Simulation summary

| Formula | Symmetry | System | Functional | Remark | Result | observed |
|---|---|---|---|---|---|---|
| Mg2PtAg3O6 | C2/m | - | mBEEF | doubtful: it includes the strain energy of another functional's geometry | formation energy -1.34 eV/atom | - |
| Ga4SnO8 | #12 | - | DFT-r2SCAN | - | density 5.81 g/cm³; energy above competing phases 10 meV/atom; cohesive energy 4.90 eV/atom | - |
| Tl2SrNb2O7 | #12 | - | r2SCAN + spin-orbit coupling | - | valence spin splitting 0.00 meV; valence spin splitting coefficient α 0.00 eV Å; conduction spin splitting 0.00 meV; conduction spin splitting coefficient α 0.00 eV Å | - |
| Pb2Ti4O9F2 | C2/m | - | DFT-HSE06 | - | computed least direct gap 4.08 eV; computed band gap with spin-orbit coupling 3.73 eV; computed least direct gap with spin-orbit coupling 4.06 eV | band gap 3.0 eV (powder, UV-visible diffuse reflectance) |
| Fe3RuAl4 | P4/mmm | - | DFT-r2SCAN | - | elastic constant (C11) 212 GPa; elastic constant (C12) 120 GPa; elastic constant (C13) 91.5 GPa; elastic constant (C33) 345 GPa; elastic constant (C44) 98.8 GPa; elastic constant (C66) 137 GPa | - |
| Al6SiTe3O20 | #65 | - | DFT-r2SCAN | - | density 5.24 g/cm³; energy above competing phases 42 meV/atom; cohesive energy 5.40 eV/atom | - |
| Sr5MgZn2 | Fmmm | Ba substituting for Sr (9-fold site), 1 in 20 | BEEF-vdW | doubtful: it includes the strain energy of another functional's geometry | substitution energy 0.07 eV | - |
| half-Heusler YPtSb | - | -2.25% uniaxial strain along [111] | DFT-HSE06 | - | computed band gap 0.71 eV | unstrained YPtSb (F-43m): band gap 0.16 eV (high-temperature resistivity) |
| Na3Tl3PuI8 | #166 | - | r2SCAN+U | - | electrons per atom (filled shells, Tl 6s) 2.0; band centre from the valence band top (filled shells, Tl 6s) -6.65 eV; electrons per atom (filled shells, Tl 6p) 0.9; electrons per atom (filled shells, Pu 6d) 1.4; electrons per atom (filled shells, Pu 5f) 6.0; band centre from the valence band top (filled shells, Pu 5f) -0.33 eV | - |
| Cs2NaIrF6 | #166 | - | DFT-r2SCAN | - | mean Bader charge (Cs) 0.93 e; mean Bader charge (Na) 0.90 e; mean Bader charge (Ir) 1.68 e; mean Bader charge (F) -0.74 e | - |
| Mn2Co2Ir2GaAl | P-4m2 | - | DFT-r2SCAN | - | electrons per atom (filled shells, Mn 3d) 5.6; band centre from the Fermi level (filled shells, Mn 3d) -2.97 eV; electrons per atom (filled shells, Co 3d) 7.8; band centre from the Fermi level (filled shells, Co 3d) -2.24 eV; electrons per atom (filled shells, Ir 5d) 8.2; band centre from the Fermi level (filled shells, Ir 5d) -3.47 eV | - |
| LiTlSbBr6 | P312 | - | r2SCAN+rVV10 | - | formation energy -0.87 eV/atom | - |
| CsInTe2 | #122 | - | DFT-r2SCAN | - | density 4.71 g/cm³; energy above competing phases 53 meV/atom; cohesive energy 2.79 eV/atom | - |
| hexagonal Re (0001) contact to SnSe (100) (Pnma) | - | - | r2SCAN+rVV10 with HSE06 band edges | this method failed a lab check: a barrier's change between two metals on one substrate | electron barrier 0.584 eV; hole barrier 0.399 eV | - |
| A-site-ordered perovskite LaCu3Fe4O12 | - | - | r2SCAN+U shifted to the HSE06 gap | - | direct absorption at 589 nm 0.00 per μm; efficiency of an ideal solar cell 0.5 μm thick by direct absorption 19.7 % | - |
| Cd3ZnS4 | #215 | at 1.5 GPa | DFT-PBEsol | - | volume 22.8 Å³/atom | - |
| PbZrO3 | #74 | - | optPBE-vdW | - | computed smallest direct gap 2.379 eV | - |
| SiO2 | #20 | substitutional nitrogen impurity at the oxygen site, site 4b at 0 0.15 0.25, in the growth that favours it most | r2SCAN with HSE06 band edges | - | formation energy with Fermi level at valence band top (charge +1) 1.27 eV; formation energy with Fermi level at valence band top (charge 0) 2.61 eV; formation energy with Fermi level at valence band top (charge -1) 6.33 eV | - |
| Y8Pd2Au | #12 | - | DFT-r2SCAN | - | bulk modulus 56 GPa | - |
| Li4Au5 | #139 | - | DFT-r2SCAN | - | nearest neighbours (Au–Au) 2.73 Å; nearest neighbours (Li–Au) 2.78 Å | - |
| cubic CdSe (100)/tetragonal InGaAs2 (001) [zincblende (100)] junction, coincidence cell 4 | - | - | r2SCAN+rVV10 | - | shortest distance across 2.57 Å | - |
| Cs2Au3H6 | #12 | - | DFT-r2SCAN | - | states at the Fermi level 0.044 per eV per atom | - |
| Bi14Mo5O36 | #5 | - | DFT-r2SCAN | - | elastic constant (C44) 40.7 GPa; elastic constant (C55) 36.8 GPa; elastic constant (C66) 21.8 GPa; elastic constant (C15) 7.1 GPa; elastic constant (C25) 3.0 GPa; elastic constant (C35) 2.4 GPa | - |
| Sr3Po2Br2 | #166 | substitutional rubidium impurity at the strontium site | r2SCAN+rVV10, against HSE06's band edges | - | peak energy of the acceptor's emission 1.64 eV; defect's classical barrier to capture 1.49 eV | - |
| Ba2PdZnAl6 | #166 | - | DFT-r2SCAN | - | nearest neighbours (Pd–Al) 2.47 Å; nearest neighbours (Zn–Al) 2.70 Å; nearest neighbours (Ba–Al) 3.59 Å | - |
| Ag3SeS | #12 | - | DFT-r2SCAN | - | states at the Fermi level 0.33 per eV per atom | - |
| AgIrS2 | #166 | on the lattice of NaIrS2 | DFT-PBEsol | - | computed smallest direct gap 0.300 eV | - |
| Na6AmO6 | #148 | - | DFT-r2SCAN | - | magnetic moment 0.00 μB/atom | - |
| chalcopyrite AgGaS2 | I-42d | - | r2SCAN + spin-orbit coupling | - | undoped Seebeck coefficient with scattering by density of states (900 K) -846 μV/K | - |
| Mo3Fe2N | #213 | - | DFT-r2SCAN | - | magnetisation 0.77 T; spin polarisation at Fermi level -46 % | - |
| U2ZrS5 | Pnma | - | DFT-r2SCAN | - | density 7.13 g/cm³ | - |
| Cu3Ag | #63 | - | DFT-r2SCAN | - | electrons per atom (filled shells, Cu 3d) 9.8; band centre from the Fermi level (filled shells, Cu 3d) -2.78 eV; electrons per atom (filled shells, Ag 4d) 9.8; band centre from the Fermi level (filled shells, Ag 4d) -5.35 eV | - |